When zinc-blende aluminum nitride is calculated with QSGW with the vertex, the Eg (QSGW with vertex corrections) is 5.79 eV and the vertex-corrected QSGW direct band gap is 6.53 eV. In the lab, it shows a band gap of 5.34 eV (zincblende). In the lab, AlN (F-43m) shows a smallest direct gap of 5.93 eV (film, spectroscopic ellipsometry). When Sn2SeS (Pmc21) is calculated with QSGW with the vertex, the Eg (QSGW with vertex corrections) is 1.12 eV and the vertex-corrected QSGW direct band gap is 1.44 eV.